Simulation summary

crystal	symmetry	system	functional	remark	result	measured
NaLi₂NbO₄	I-42m	-	r²SCAN	-	net magnetization 0.00 μB per atom	-
Ta₄GeAs₃	P-6m2	-	r²SCAN	-	bulk elastic modulus 176 GPa	-
Pb3C2Ge	Imm2	-	GGA-PBEsol	-	N(E) within ~0.2 eV of EF 0.160 states/eV per atom	-
HgF₂	Fm-3m	-	r²SCAN	-	harmonic average of the effective mass of holes over crystal directions 2.573 mₑ	-
cubic BAs	-	uniaxial [111] strain of +2.4%	GGA-PBEsol	-	min. optical phonon freq. at Γ (imag. as negative) 661.4 1/cm; average κL at 300 K 1119 W/mK; basal-plane (⊥ c) lattice thermal conductivity at T = 300 K 1132 W/mK; c-axis κ_lat at 300 K 1092 W/mK; κl,avg (300 K, no isotope scattering) 1281 W/mK	unstrained BAs (zincblende, F-43m): thermal conductivity 11.4 W/(cm K), or 1140 W/(m K), thermal conductivity 1260 W/(m K) (single crystal, 298 K, isotopically pure 10B, highest of many spots, time-domain thermoreflectance)
monoclinic Cr₃Se₄	-	(110) surface, 10.5 Å thick	GGA-PBE	-	N(E) within ~0.2 eV of EF 0.371 states/eV per atom; spin polarization near the Fermi level 99.96 %; largest local spin magnetic moment μ_spin 3.151 μ_B	-
Ta₃RhB₄	Pmmm	-	GGA-PBE	-	density ρ 13.06 g/cm3; energy relative to competing phases 29 meV atom⁻¹; cohesive energy Ec 7.59 eV/atom; total density of states (TDOS) at EF 0.55 per eV per atom	-
CaMgAsI	R-3m	-	HSE06+D3	-	calculated band-gap energy 2.49 eV	-
LaOsH9	P-6m2	-	r²SCAN	-	density ρ 6.43 g/cm3; cohesive energy Ec 3.22 eV/atom; total density of states (TDOS) at EF 0.013 per eV per atom	-
ilmenite-type ZnTiO3	R-3	-	GGA-PBEsol	without LO-TO splitting	highest Γ-point phonon frequency 688 1/cm	-
Li₂Ag₃H	P-3m1	-	PET-OMAD, harmonic (on a structure that the potential relaxed and DFT didn't)	-	wavenumber of the lowest-lying q = 0 optical phonon computed with an ML potential (negative for an unstable mode) 44 1/cm; ω_max(Γ) (MLIP, no LO-TO splitting) 894 1/cm; lowest phonon frequency at cell-doubling wavevectors from a machine-learning potential (negative if imaginary) 22 1/cm; most negative phonon frequency (MLIP, 0 if no imaginary modes) 0 1/cm; maximum phonon frequency (machine-learning potential) 1079 1/cm; first moment of the normalised phonon DOS from a machine-learned potential 321 1/cm	-
Fe₂Cr₃O₈	C2/m	-	r²SCAN+U	-	net magnetization 0.15 μB per atom	-
ordered AlP₀.₂₅As₀.₇₅	R3m	-	PET-OMat-S (machine-learned potential)	-	bulk elastic modulus 71 GPa	-
BN	P6₃/mmc	-	revPBE+D3(BJ)	-	mean atomic volume 5.3 Å³ per atom	BN (F-43m): volume 5.91 Å³/atom (diffraction)
Sn2Sb3Te2	R-3m	-	r²SCAN	-	net magnetization 0.00 μB per atom	-
Nb2CP	P63/mmc	-	isotropic Eliashberg theory in PBEsol	-	superconducting transition temperature from isotropic Eliashberg theory 0.5 K	-
InSbO₃	R3m	-	DD-RSH-CAM with spin-orbit coupling	-	calculated band-gap energy 5.38 eV	-
SbAsO₃	P2₁/c	-	r²SCAN+D4	-	density ρ 4.74 g/cm3; energy relative to competing phases 40 meV atom⁻¹	-
SrZn(CO₃)₂	P-4n2	-	r²SCAN	-	net magnetization 0.00 μB per atom	-
Ca₇Zn₂N₁₀	I4/mmm	-	r²SCAN	-	density ρ 3.29 g/cm3; cohesive energy Ec 4.16 eV/atom; total density of states (TDOS) at EF 0.16 per eV per atom	-
TaRuN	P4/nmm	(100) surface, 7.6 Å thick	GGA-PBE	-	mean NN distance 2.125 angstrom; vertical distance between the film's topmost and bottommost nuclei 6.091 angstrom; shortest interatomic distance 1.955 angstrom	-
rutile SnO2	P42/mnm	at 12 GPa	SevenNet-l3i5+D3(BJ) (machine-learned potential)	-	mean atomic volume 11.7 Å³ per atom	SnO2 (P42/mnm) at ambient pressure: volume 11.92 Å³/atom (diffraction)
AlB2-type ZrB₂	P6/mmm	-	r²SCAN	-	E_f -1.06 eV/atom	formation enthalpy -73.8 kcal/mol (298 K)
ZrCu2Al	Fm-3m	on the lattice of ZrPd2Al	DFT-LDA	-	calculated band-gap energy 0.00 eV	-